Simulation summary

B20 cobalt monosilicide (P213), (110) plane strained biaxially by -3% by PBEsol -> volume 10.2 Å³/atom
cadmium gallium oxide (Cd2Ga2O5) (Pbca) by r2SCAN -> volume 12.1 Å³/atom
intermetallic VW7 (P4/mmm) by r2SCAN -> volume 15.6 Å³/atom
intermetallic CaNiIn4 (Cmcm) by r2SCAN -> volume 22.4 Å³/atom; vs measured: volume = 22.13 Å³/atom (diffraction)